Computed values

With HSE06, we obtain for HgICl₂ [#2] a theoretical band gap of 0.67 eV.

With HSE06, we obtain for chalcopyrite AgAlSe₂ a theoretical band gap of 2.32 eV. In the lab, it shows a band gap of 2.55 eV.

Calculations on InTlF₆ [#148] with B1WC yield a theoretical band gap of 4.29 eV.

Calculations on LuMoO₄ [#2] with HSE06 yield a theoretical band gap of 2.24 eV.

With HSE06, we obtain for RbAg₂AsS₄ [#23] a theoretical band gap of 1.65 eV.

Calculations on the ScNi(110) surface [#221] (film thickness 17.7 Å) with PBEsol yield a theoretical band gap of 0.00 eV.

With r²SCAN, we obtain for Gd2S3-type Y₂O₃ (at a pressure of 2.5 GPa) a theoretical band gap of 3.27 eV. In the lab, Y2O3 (Ia-3) at ambient pressure shows a band gap of 5.6 eV (approximate).

Calculations on Au3Ni5 [I-4m2] with HSE06 yield a theoretical band gap of 0.00 eV.

With PBEsol+DMFT, we obtain for MnCo₂Ga₃ [#123] (under biaxial strain of -3.6% in the (110) plane, other dimensions fixed) a theoretical band gap of 0.00 eV.

Calculations on MnPd₄Pt [#12] with HSE06 yield a theoretical band gap of 0.00 eV.

Calculations on the Ta₄W₅(101) surface [#139] (film thickness 12.1 Å) with HSE06 yield a theoretical band gap of 0.00 eV.

Calculations on Sb3Te2S [P-3m1] with HSE06 yield a theoretical band gap of 0.00 eV.